{"compound": "Mg2Cd", "space_group": "Cmcm", "method": "GGA-PBEsol", "mean linear thermal expansivity at 300 K [ppm/°C]": 25.05, "mean Gruneisen parameter ⟨γ⟩ (300 K)": 1.810, "C_p(300 K) [J/(mol K)]": 74.73, "absolute entropy at 298.15 K [J/(mol K)]": 110.97}
{"compound": "rock-salt RbCl", "space_group": "No. 225", "method": "GGA-PBEsol", "mean linear thermal expansivity at 300 K [ppm/°C]": 38.15, "mean Gruneisen parameter ⟨γ⟩ (300 K)": 1.630, "C_p(300 K) [J/(mol K)]": 51.74, "absolute entropy at 298.15 K [J/(mol K)]": 95.40, "measured": "linear thermal expansion coefficient = 38.13 10⁻⁶/K (powder, 293 to 463 K, X-ray diffraction), Grüneisen parameter = 1.549 (rock salt, 300 K), heat capacity = 12.3 cal/(mol K) (298 K), standard entropy = 96 J/(mol K) (cubic, 298 K)"}
{"compound": "β-brass (CuZn)", "method": "GGA-PBE", "mean linear thermal expansivity at 300 K [ppm/°C]": 21.69, "mean Gruneisen parameter ⟨γ⟩ (300 K)": 2.420, "C_p(300 K) [J/(mol K)]": 50.52, "absolute entropy at 298.15 K [J/(mol K)]": 76.78, "measured": "heat capacity = 49.2 J/(mol K) (298 K)"}
{"compound": "rock-salt RbI", "space_group": "No. 225", "method": "PET-OMAD-S (machine-learned potential)", "mean linear thermal expansivity at 300 K [ppm/°C]": 44.55, "mean Gruneisen parameter ⟨γ⟩ (300 K)": 1.698, "C_p(300 K) [J/(mol K)]": 52.96, "absolute entropy at 298.15 K [J/(mol K)]": 120.54, "measured": "linear thermal expansion coefficient = 43.1 10⁻⁶/K (298 K), Grüneisen parameter = 1.51 (300 K), heat capacity = 12.5 cal/(mol K) (298 K), standard entropy = 118.4 J/(mol K) (B1, 298.15 K)"}
{"compound": "B1 KCl", "method": "PET-OMAD-S (machine-learned potential)", "mean linear thermal expansivity at 300 K [ppm/°C]": 40.08, "mean Gruneisen parameter ⟨γ⟩ (300 K)": 1.629, "C_p(300 K) [J/(mol K)]": 51.48, "absolute entropy at 298.15 K [J/(mol K)]": 84.18, "measured": "linear thermal expansion coefficient = 36 10⁻⁶/K (sylvite), Grüneisen parameter = 1.42 (high-temperature harmonic limit, corrected to fixed volume, thermal expansion and bulk modulus), heat capacity = 51.7 J/(mol K) (298 K), standard entropy = 82.68 J/(mol K) (298 K)"}
{"compound": "IrPd", "space_group": "P4/mmm", "method": "GGA-PBEsol", "mean linear thermal expansivity at 300 K [ppm/°C]": 8.220, "mean Gruneisen parameter ⟨γ⟩ (300 K)": 2.519, "C_p(300 K) [J/(mol K)]": 50.28, "absolute entropy at 298.15 K [J/(mol K)]": 71.38}
{"compound": "W", "space_group": "No. 229", "method": "GGA-PBE", "mean linear thermal expansivity at 300 K [ppm/°C]": 4.678, "mean Gruneisen parameter ⟨γ⟩ (300 K)": 1.731, "C_p(300 K) [J/(mol K)]": 24.25, "absolute entropy at 298.15 K [J/(mol K)]": 33.60, "measured": "linear thermal expansion coefficient = 4.6 10⁻⁶/K (bcc, 300 K), Grüneisen parameter = 1.62 (bcc), heat capacity = 25.4 J/(mol K) (solid), standard entropy = 32.6 J/(mol K) (298.15 K, evaluated compilation)"}
{"compound": "Pd", "space_group": "Fm-3m", "system": "at 8 GPa", "method": "PET-OMAD-S (machine-learned potential)", "mean linear thermal expansivity at 300 K [ppm/°C]": 8.949, "mean Gruneisen parameter ⟨γ⟩ (300 K)": 2.209, "C_p(300 K) [J/(mol K)]": 24.02, "absolute entropy at 298.15 K [J/(mol K)]": 33.23, "measured": "Pd (Fm-3m) at ambient pressure: linear thermal expansion coefficient = 12 10⁻⁶/K (273 to 573 K), heat capacity = 26 J/(mol K) (298.15 K, evaluated compilation), standard entropy = 37.8 J/(mol K) (298 K); Pd (fcc, Fm-3m) at ambient pressure: Grüneisen parameter = 2.18"}
{"compound": "B1 LiF", "system": "under 15 GPa pressure", "method": "GGA-PBE", "mean linear thermal expansivity at 300 K [ppm/°C]": 16.23, "mean Gruneisen parameter ⟨γ⟩ (300 K)": 1.415, "C_p(300 K) [J/(mol K)]": 37.96, "absolute entropy at 298.15 K [J/(mol K)]": 28.12, "measured": "LiF (Fm-3m) at ambient pressure: linear thermal expansion coefficient = 37 10⁻⁶/K (273 to 373 K), Grüneisen parameter = 1.58 (283 K), heat capacity = 40.6 J/(mol K) (single crystal); LiF (cubic, Fm-3m) at ambient pressure: standard entropy = 35.9 J/(mol K) (298 K)"}
{"compound": "CsCl-type CsBr", "system": "under 8 GPa pressure", "method": "PET-OMAD-S (machine-learned potential)", "mean linear thermal expansivity at 300 K [ppm/°C]": 14.33, "mean Gruneisen parameter ⟨γ⟩ (300 K)": 1.609, "C_p(300 K) [J/(mol K)]": 49.88, "absolute entropy at 298.15 K [J/(mol K)]": 90.86, "measured": "CsBr (CsCl structure, Pm-3m) at ambient pressure: Grüneisen parameter = 1.93 (298 K, thermal expansion data); CsBr (Pm-3m) at ambient pressure: heat capacity = 52.9 J/(mol K) (298 K); CsBr (cubic, Pm-3m) at ambient pressure: linear thermal expansion coefficient = 47 10⁻⁶/K (273 K), standard entropy = 117 J/(mol K)"}
{"compound": "Al", "space_group": "No. 225", "method": "GGA-PBEsol", "mean linear thermal expansivity at 300 K [ppm/°C]": 19.66, "mean Gruneisen parameter ⟨γ⟩ (300 K)": 2.043, "C_p(300 K) [J/(mol K)]": 23.89, "absolute entropy at 298.15 K [J/(mol K)]": 26.96, "measured": "linear thermal expansion coefficient = 25 10⁻⁶/K (fcc, 293 K), Grüneisen parameter = 2.17 (fcc), heat capacity = 24.2 J/(mol K) (fcc, 298 K), standard entropy = 28.3 J/(mol K) (298.15 K)"}
{"compound": "Ag1 Y1", "space_group": "No. 166", "method": "GGA-PBEsol", "mean linear thermal expansivity at 300 K [ppm/°C]": 12.80, "mean Gruneisen parameter ⟨γ⟩ (300 K)": 1.617, "C_p(300 K) [J/(mol K)]": 50.82, "absolute entropy at 298.15 K [J/(mol K)]": 94.64}
{"compound": "H1 Na1", "space_group": "No. 225", "method": "GGA-PBEsol", "remark": "doubtful", "mean linear thermal expansivity at 300 K [ppm/°C]": 34.91, "mean Gruneisen parameter ⟨γ⟩ (300 K)": 1.222, "C_p(300 K) [J/(mol K)]": 35.60, "absolute entropy at 298.15 K [J/(mol K)]": 38.08, "measured": "linear thermal expansion coefficient = 64 10⁻⁶/K (300 to 673 K), heat capacity = 36.4 J/(mol K) (298.15 K, evaluated compilation), standard entropy = 40.02 J/(mol K) (298 K)"}
{"compound": "rock-salt ScN", "method": "GGA-PBEsol", "mean linear thermal expansivity at 300 K [ppm/°C]": 7.634, "mean Gruneisen parameter ⟨γ⟩ (300 K)": 1.754, "C_p(300 K) [J/(mol K)]": 38.04, "absolute entropy at 298.15 K [J/(mol K)]": 29.68, "measured": "linear thermal expansion coefficient = 8.4 10⁻⁶/K (face-centred cubic, 293 to 1343 K), heat capacity = 37.1 J/(mol K) (298.15 K), standard entropy = 29.7 J/(mol K) (298.15 K)"}
{"compound": "CuAu-I-type Ga2SbAs", "method": "GGA-PBEsol", "mean linear thermal expansivity at 300 K [ppm/°C]": 6.640, "mean Gruneisen parameter ⟨γ⟩ (300 K)": 0.769, "C_p(300 K) [J/(mol K)]": 94.72, "absolute entropy at 298.15 K [J/(mol K)]": 144.44}
{"compound": "Zr3TiN4", "space_group": "Pm-3m", "method": "GGA-PBEsol", "mean linear thermal expansivity at 300 K [ppm/°C]": 6.478, "mean Gruneisen parameter ⟨γ⟩ (300 K)": 1.824, "C_p(300 K) [J/(mol K)]": 159.52, "absolute entropy at 298.15 K [J/(mol K)]": 148.08}
{"compound": "galena (PbS)", "method": "LDA", "mean linear thermal expansivity at 300 K [ppm/°C]": 17.75, "mean Gruneisen parameter ⟨γ⟩ (300 K)": 2.154, "C_p(300 K) [J/(mol K)]": 49.90, "absolute entropy at 298.15 K [J/(mol K)]": 87.78, "measured": "linear thermal expansion coefficient = 20.3 10⁻⁶/K (cubic), Grüneisen parameter = 1.9 (polycrystal, 340 K, approximate value), heat capacity = 49.5 J/(mol K) (298.15 K, evaluated compilation), standard entropy = 91.2 J/(mol K) (298.15 K, evaluated compilation)"}
{"compound": "B6 Hf2 Mg1", "space_group": "No. 166", "method": "GGA-PBEsol", "mean linear thermal expansivity at 300 K [ppm/°C]": 5.455, "mean Gruneisen parameter ⟨γ⟩ (300 K)": 1.316, "C_p(300 K) [J/(mol K)]": 147.60, "absolute entropy at 298.15 K [J/(mol K)]": 121.14}
{"compound": "P3 S1 Y4", "space_group": "No. 221", "method": "GGA-PBEsol", "mean linear thermal expansivity at 300 K [ppm/°C]": 9.225, "mean Gruneisen parameter ⟨γ⟩ (300 K)": 1.506, "C_p(300 K) [J/(mol K)]": 185.44, "absolute entropy at 298.15 K [J/(mol K)]": 221.44}
{"compound": "B4 Sc1 Y1", "space_group": "No. 47", "method": "PET-OMAD-S (machine-learned potential)", "mean linear thermal expansivity at 300 K [ppm/°C]": 6.679, "mean Gruneisen parameter ⟨γ⟩ (300 K)": 1.258, "C_p(300 K) [J/(mol K)]": 103.68, "absolute entropy at 298.15 K [J/(mol K)]": 80.34}
{"compound": "hexagonal TiB2", "method": "PET-OMAD-S (machine-learned potential)", "mean linear thermal expansivity at 300 K [ppm/°C]": 5.521, "mean Gruneisen parameter ⟨γ⟩ (300 K)": 1.361, "C_p(300 K) [J/(mol K)]": 44.37, "absolute entropy at 298.15 K [J/(mol K)]": 27.645, "measured": "linear thermal expansion coefficient = 8.1 10⁻⁶/K (commercial ceramic), heat capacity = 10.58 cal/(mol K) (298 K), standard entropy = 28.5 J/(mol K) (hexagonal, 298 K)"}